Calculated properties

InGaBP₃ [P3m1], [0001] axis strained uniaxially by -2%; GW (G₀W₀@PBEsol); theoretical min. direct gap: 0.661 eV
GeAsSe [Pnna], at T = 300 K; r2SCAN+rVV10; median phonon mean free path for heat conduction: 49 nm; median group velocity of heat-carrying phonons: 1.7 km s⁻¹; median relaxation time of heat-carrying phonons: 25 ps
C₄H₁₂N₄O₇Zn [P-1]; r2SCAN+rVV10; theoretical band gap: 3.77 eV
Cu₂NiSn [P4/nmm]; DFT (PBEsol); bulk modulus: 150 GPa
C17H10Br2O4S [P-1]; r2SCAN+rVV10; ΔE(VB1–VB2): 0.01 eV
monoclinic AlNbO₄, [100], [010] shear strain component = +1.5%; DFT (PBEsol) (remark: doubtful); orientationally averaged effective hole mass (harmonic average): 2.841 mₑ
dolerophanite (Cu₂O(SO₄)), (10-1) facet; DFT (r2SCAN); E_surf: 0.29 J/m2
Cu₄SiP₈ [I4₁/a], Se_P center, 16f (0.09, 0.14, 0.37); r2SCAN with HSE06 band edges; full width at half maximum of the emission band at room temperature for hole capture at charge 0: 0.35 eV
Na [Im-3m], -2.25% biaxial strain in the (111) plane; vdW-DF3-opt1 (remark: doubtful: the k-mesh, or the interpolation on it, may be too coarse); volume per atom: 34.5 Å^3/atom; vs observed: unstrained Na (Im-3m): volume = 37.71 Å³/atom (5 K, diffraction)
TiV₁₅O₂₄ [P1]; r2SCAN+U; elastic constant C44: 92.4 GPa; elastic constant C55: 99.5 GPa; elastic constant C66: 95.2 GPa; elastic constant C14: -5.5 GPa; elastic constant C15: 1.6 GPa; elastic constant C16: -4.7 GPa
CoMoF₆ [R-3]; r2SCAN+U; formation energy from the elements: -2.59 eV/atom
Cs2SiH6 [Fm-3m]; PET-OMAD-S (machine-learned potential); volume per atom: 16.3 Å^3/atom
BaNbP₂O₈ [C2/m], [100] axis strained uniaxially by +0.75%; r2SCAN+rVV10; E(ε) − E(0): 0.138 meV/atom; stress along the uniaxial loading direction (positive for tension): 0.408 GPa
FrTl₂NbS₄ [I-42m]; r2SCAN+rVV10; effective mass of conduction electrons within the a–b plane: 1.7 mₑ; effective mass of electrons along the crystallographic c axis: 1.6 mₑ
YB2 [Cmcm]; HSE12+SOC; N(E) within ~0.2 eV of E_F: 0.248 states/eV per atom
AuTi₄N₂S [P-6m2]; DFT (r2SCAN); DOS(E_F): 0.71 per eV per atom